Computed values

* barium magnesium rhenium oxide in Fm-3m: DFT-r2SCAN mean Bader basin volume (Ba) 20.9 Å³, mean Bader basin volume (Mg) 4.7 Å³, mean Bader basin volume (Re) 9.2 Å³, mean Bader basin volume (O) 12.7 Å³
* MoNbO6Sr2 in Fm-3m: DFT-HSE06 calculated least direct gap 1.50 eV
* In3Ni2Se6V in P-62m: DFT-PBEsol density of states within about 0.4 eV of the Fermi level 0.717 states/eV per atom, highest zone-centre vibration of the computed cell 306.2 cm⁻¹
* AgBa2Ge3Zn4 in P-4m2: DFT-r2SCAN calculated band gap 0.00 eV
* Cu2GeSe2Te in Imm2: PET-MAD-S 1.6 (machine-learned potential) lowest optical phonon at the zone centre (negative if imaginary) 54.81 cm⁻¹, mean lattice thermal conductivity at 300 K 5.230 W/(m K), mean lattice thermal conductivity at 300 K with a single isotope of each element 5.292 W/(m K)
* AlInSc in P-6m2: DFT-r2SCAN nearest neighbours (In–Al) 2.68 Å, nearest neighbours (Sc–Al) 3.14 Å
* BiInS3 in P21/m, Bi_In center, in the growth that favours it most: r2SCAN+rVV10 with HSE06 band edges (remark: further charges may be stable) formation energy with Fermi level in mid gap 0.19 eV
* CDy3Sn in Pm-3m, (111) face, outermost layer C, subsurface Dy3Sn and, on the other side, outermost layer Dy3Sn, subsurface C: DFT-r2SCAN mean surface energy 1.64 J/m², mean tensile surface stress averaged over directions 0.7 N/m
* Fe2Ge2Tm in I4/mmm: DFT-r2SCAN net moment without 4f moments 5.26 μB per formula unit, magnetisation without 4f moments 0.75 T, spin polarisation at Fermi level percent without 4f moments -3
* BaO3Sb in R-3: DFT-r2SCAN (remark: has imaginary modes; without LO-TO splitting) highest zone-center phonon frequency 606 cm⁻¹ [lab value: BaO3Sb (breathing-distorted cubic perovskite, Fm-3m): highest zone-centre phonon = 672 cm⁻¹ (powder, Raman scattering)]
* 2H-tungsten disulphide in P63/mmc, F_S center: DFT-HSE06 zero phonon line (electron capture at charge +1) 0.93 eV, relaxation energy (electron capture at charge +1) 0.50 eV, mean phonon energy (electron capture at charge +1) 26 meV, lower bound on the Huang Rhys factor (electron capture at charge +1) 19.6, classical barrier to nonradiative capture (electron capture at charge +1) 0.09 eV, emission peak if radiative (electron capture at charge +1) 0.42 eV
* CaF8LiU in I-4: r2SCAN+U highest phonon frequency 569 cm-1, highest longitudinal phonon frequency at gamma 549 cm-1, mean phonon frequency 270 cm-1, Debye temperature of the mean phonon frequency 518 K, widest phonon gap 7 cm-1, zero point energy 50.2 meV/atom